Task: give the experimental result for HfRu (Pm-3m, 2 atoms per cell, diffraction).
Answer: cell volume 33.79 Å³

Task: give the experimental result for TaInO4 (P2/c, Z = 2, diffraction).
Answer: cell volume 143.8 Å³

Q: What cell volume has been measured for Nd3ReO7 (Cmcm, Z = 4, diffraction)?
A: 614 Å³.

Q: What cell volume has been measured for BaTeMo2O9 (Pca21, Z = 8, 293 K, diffraction)?
A: 1489 Å³.

Task: give the experimental result for TiO2 (rutile, P42/mnm, 6 atoms per cell, powder, 295 K, Guinier X-ray diffraction).
Answer: cell volume 62.53 Å³

Task: give the experimental result for MgAlB4 (P6/mmm, 6 atoms per cell, 298 K, synchrotron X-ray powder diffraction).
Answer: cell volume 54.07 Å³

Task: give the experimental result for ErBa2Cu3O6 (tetragonal, P4/mmm, Z = 1, oxygen-deficient).
Answer: cell volume 175.2 Å³

Task: give the experimental result for EuIr2Si2 (I4/mmm, Z = 2, 10 K, synchrotron powder diffraction).
Answer: cell volume 165.7 Å³

Task: give the experimental result for LaTiO3 (Pnma, Z = 4, 290 K, X-ray diffraction).
Answer: cell volume 250.7 Å³

Q: What cell volume has been measured for La(HO)3 (P63/m, 14 atoms per cell, powder XRD)?
A: 143.1 Å³.

Q: What cell volume has been measured for Fe2CrAl (Fm-3m, Z = 4, 295 K, powder X-ray diffraction)?
A: 194.2 Å³.

Task: give the experimental result for TbCo3B2 (P6/mmm, Z = 1, X-ray diffraction).
Answer: cell volume 66.44 Å³

Q: What cell volume has been measured for Mg3Gd (β1 (fcc), Fm-3m, 16 atoms per cell, precipitate in Mg alloy matrix)?
A: 405.2 Å³.

Task: give the experimental result for HI3O8 (P21/c, 48 atoms per cell, 299 K, diffraction).
Answer: cell volume 661.4 Å³

Q: What cell volume has been measured for SrNi2P2H4O10 (C2/m, Z = 2, 296 K, diffraction)?
A: 361.7 Å³.

Task: give the experimental result for Tl2SiF6 (J1_1 (K2PtCl6 type), Fm-3m, Z = 4, diffraction).
Answer: cell volume 636.1 Å³

Task: give the experimental result for Tl4PbSe3 (tetragonal, P4/ncc, 32 atoms per cell, X-ray diffraction).
Answer: cell volume 924.1 Å³

Q: What cell volume has been measured for UAsS (PbFCl type, P4/nmm, Z = 2, X-ray diffraction)?
A: 122.8 Å³.

Q: What cell volume has been measured for YbCuBi (P63mc, 6 atoms per cell, single crystal, 193 K, single-crystal X-ray diffraction)?
A: 142 Å³.

Q: What cell volume has been measured for C11H8FNO (P-1, 44 atoms per cell, 293 K, diffraction)?
A: 449.6 Å³.

Q: What cell volume has been measured for Pb2CCl2O3 (P4/mbm, Z = 4, diffraction)?
A: 591.5 Å³.

Task: give the experimental result for C16H12CdN10S2 (P-1, 41 atoms per cell, 294 K, diffraction).
Answer: cell volume 492.5 Å³

Task: give the experimental result for Hg2Cl2 (calomel, I4/mmm, 8 atoms per cell).
Answer: cell volume 218.9 Å³

Q: What cell volume has been measured for MgInCu4 (F-43m, Z = 4, X-ray diffraction)?
A: 351.7 Å³.